1. ZnCu4Ti2 (No. 71): r²SCAN N_3d(EF) of Ti in states/(eV·Ti atom) 1.19, N_3d(EF) of Cu in states/(eV·Cu atom) 0.11, N_3d(EF) of Zn in states/(eV·Zn atom) 0.016
2. Ta3YO9 (No. 62): r²SCAN mean Bader basin volume V_Bader of Y 12.3 Å^3, mean Bader basin volume V_Bader of Ta 8.9 Å^3, mean Bader basin volume V_Bader of O 12.5 Å^3
3. P63/mmc Hf(0001)/P63/mmc WS2(0001) stack: r2SCAN+rVV10 shortest distance across the interface 2.55 Å, dipole potential step across the interface 0.0255 eV
4. huntite-type LaFe3B4O12: r2SCAN+U (remark: without LO-TO splitting) maximum zone-center phonon frequency (no LO-TO splitting) 1308 1/cm
5. Fe2Co6Ca3Sr5O24 (No. 1): r2SCAN+U saturation magnetisation μ_0M_s 0.68 T, P(EF) 100 %
6. HfSeS (P21/m), at 300 K: r2SCAN+rVV10 median group velocity of heat-carrying phonons along the direction of lowest thermal conductivity 1.4 km/s, median phonon scattering time for heat-carrying modes in the direction of poorest heat conduction 75 ps
7. ZnV3 (No. 123): PET-OMat-S (machine-learned potential) average volume per atom 13.7 Å³/atom
8. SnHPO4 (No. 14), C-on-O substitution, position 4e, fractional coordinates 0.49, 0.08, 0.77, with the crystal's decomposition phases as atomic reservoirs: r2SCAN+rVV10 with HSE06 band edges (remark: further charges may be stable) E_f(q = +2, EF = E_VBM) 2.52 eV, E_f(q = +1, EF = E_VBM) 2.96 eV, E_f(q = 0, EF = E_VBM) 3.52 eV, E_f(q = -1, EF = E_VBM) 5.33 eV, E_f(q = -2, EF = E_VBM) 7.25 eV
9. Ni2Te3 (No. 167): r²SCAN total DOS at the Fermi energy calculated with SOC 0.57 per eV per atom
10. Ni2IrCu2Zn2 (C2/m): r²SCAN real part of the dielectric function at 633 nm -10, Im(ε) at 633 nm 24
11. LaSr2F8 (No. 71): r²SCAN rms vibrational amplitude of strontium along a single axis at T = 298 K 0.091 Å, rms vibrational amplitude of lanthanum along a single axis at T = 298 K 0.089 Å, rms vibrational amplitude of fluorine along a single axis at T = 298 K 0.117 Å
12. MnNiZnF6 (No. 163), evaluated at temperature T = 300 K: r2SCAN+U κL ∥ a (within one 100 nm grain) 4.4 W/m·K, κL along b in a single 100 nm grain 4.4 W/m·K, c-axis lattice thermal conductivity of a single 100 nm grain 3.5 W/m·K
13. Pm-3m Ca3PN(110)/P4/nmm Bi2OS2(001) stack: r2SCAN+rVV10 work of separation 0.77 J m-2, shortest distance across the interface 2.80 Å
14. Ba2SbO5 (No. 62): r²SCAN Ba 5p electron count per atom (filled states) 5.9, Ba 5p-band center vs. EF (occupied states) -10.42 eV, Sb 5s electron count per atom (filled states) 0.7, Sb 5s-band center vs. EF (occupied states) -7.26 eV, Sb 5p electron count per atom (filled states) 1.0, Sb 5p-band center vs. EF (occupied states) -3.94 eV
15. Cr3N (P6322): HSE12s lowest optical phonon frequency at Γ (imaginary shown as negative) -317.9 1/cm
16. AlTi5Sb2 (No. 140): r²SCAN −ΔE_rxn for H2 uptake 1.10 eV per molecule, first-step H2 uptake by mass 0.40 %
17. MgAg2TiSe4 (I-4): vdW-DF computed band-gap energy 1.14 eV
18. Co7W (No. 225): r2SCAN with spin–orbit coupling orbital moment μL of W for spins parallel to the a axis 0.020 μ_B
19. LuHCl (No. 166): r²SCAN superconducting Tc (mu* = 0.10) 0.00 K, superconducting Tc (mu* = 0.16) 0.00 K
20. C14H16N14Zn (No. 12), holes: HSE06 with spin–orbit coupling (remark: The holes are so heavy that they may hop rather than move in bands, which the calculation assumes) thermopower S with 1e+18 carriers/cm³ at room temperature 726 μV K⁻¹, thermopower S with 1e+19 carriers/cm³ at room temperature 528 μV K⁻¹, thermopower S with 1e+20 carriers/cm³ at room temperature 329 μV K⁻¹, thermopower S with 1e+21 carriers/cm³ at room temperature 123 μV K⁻¹
21. Sn7TiO16 (No. 71), electrons: r2SCAN with spin–orbit coupling thermopower S with 1e+18 carriers/cm³ at 600 K -424 μV K⁻¹, thermopower S with 1e+19 carriers/cm³ at 600 K -234 μV K⁻¹, thermopower S with 1e+20 carriers/cm³ at 600 K -100 μV K⁻¹, thermopower S with 1e+21 carriers/cm³ at 600 K -41 μV K⁻¹
22. defect chalcopyrite Al2HgTe4: r2SCAN with spin–orbit coupling Seebeck coefficient Sa of the undoped material at 600 K -592 μV K⁻¹, Seebeck coefficient Sa of the undoped material at 900 K -471 μV K⁻¹, intrinsic Scc(600 K) -390 μV K⁻¹, intrinsic Scc(900 K) -179 μV K⁻¹
23. Ru2LiSi (No. 225): r²SCAN density ρ 8.23 g/cm^3, decomposition energy (negative if stable) 81 meV/atom, crystal binding energy relative to isolated atoms 5.05 eV/atom, electronic density of states at the Fermi level N(EF) 0.89 per eV per atom
24. ferroelectric TaLiO3 (No. 161), Co-on-Ta substitution, substituted fraction x = 1/8: HSE (remark: doubtful) computed largest eigenvalue gap in the neighborhood of the Fermi level 1.206 eV; vs lab value: undoped TaLiO3 (R3c): band gap = 4.64 eV (optical absorption edge)
25. Bi2NiRuTi2 (No. 122), (001) biaxial strain, ε = -0.8%: GGA-PBEsol average volume per atom 18.8 Å³/atom
26. WC-type MoN (P-6m2), +3.6% shear strain between [11-20] and [0001]: DFT-LDA lowest optical phonon frequency at Γ (imaginary shown as negative) 467.9 1/cm
27. IrRh3V4 (No. 26): r²SCAN V 3d electron count per atom (filled states) 3.8, V 3d-band center vs. EF (occupied states) -2.15 eV, Rh 4d electron count per atom (filled states) 8.2, Rh 4d-band center vs. EF (occupied states) -3.42 eV, Ir 5d electron count per atom (filled states) 7.9, Ir 5d-band center vs. EF (occupied states) -3.76 eV
28. Al6CoSr (No. 123): r²SCAN magnitude of CQ(Co) 6.12 MHz, highest nuclear quadrupole resonance frequency of cobalt 1.31 MHz
29. V2ZnSn2 (I4/mmm): r²SCAN magnetic moment 0.00 μB per atom
30. TaMn, (110) film, about 13 Å thick, with Fe for the outermost Mn: HSE computed band-gap energy 0.00 eV
31. Mo9Nb3S6As2Se16 (No. 150), middle dopant pair: r²SCAN N(E) within ~0.4 eV of EF 0.382 states/eV per atom
32. TiHf3CN3 (No. 156): GGA-PBEsol N(E) within ~0.2 eV of EF 0.271 states/eV per atom, G_VRH 154.9 GPa, Young's modulus (Voigt–Reuss–Hill average) 389.0 GPa, elastic stiffness c11 517.1 GPa, elastic stiffness c12 158.9 GPa, elastic stiffness c13 109.8 GPa